AgSbF6 (R-3), at 6 GPa by PBEsol -> static permittivity 5.7
tetragonal RbKH2Cl4 (I422, tetragonal) by PBEsol -> static permittivity 8.0
smirnite (Bi2O2(TeO3)) by r2SCAN and r2SCAN+rVV10 -> static permittivity 31.3 [measured: static permittivity = 62 (single crystal, along a, 295 K, AC dielectric measurement)]
CaB2Se4 (Cccm) by PBEsol -> static permittivity 10.1
monoclinic NiP2O7 (P21, monoclinic) by r2SCAN+U -> static permittivity 10.4
trigonal AgMgRhF6 (P-31c, trigonal) by r²SCAN -> static permittivity 5.5
orthorhombic Mg2Cd2SeTe3 (Amm2, orthorhombic) by PBEsol (remark: doubtful) -> static permittivity 9.6
rhombohedral Na2SiTeO6 (R3, rhombohedral) by PBEsol -> static permittivity 7.9
tetragonal Na2CdGeSe4 (I-4, tetragonal) by r²SCAN -> static permittivity 8.6
rhombohedral TlHoSe2 (R-3m, rhombohedral) by r2SCAN and r2SCAN+rVV10 -> static permittivity 21.0
antifluorite dimagnesium stannide by r2SCAN+D4 -> static permittivity 21.6 [measured: static permittivity = 23.75]
tetragonal NaHgSbS4 (I-4, tetragonal) by PBEsol -> static permittivity 12.5
trigonal Be2CdZnSe4 (P3m1, trigonal) by r2SCAN+D3(BJ)-ATM -> static permittivity 8.7
Al17O21N3 (P1) by r2SCANh -> static permittivity 9.0
orthorhombic potassium sulfocyanide by r²SCAN -> static permittivity 5.6 [measured: static permittivity = 7.9 (295 K, dielectric measurement at 2 MHz)]
orthorhombic Rb2PdF3Cl (Amm2, orthorhombic) by r²SCAN -> static permittivity 4.9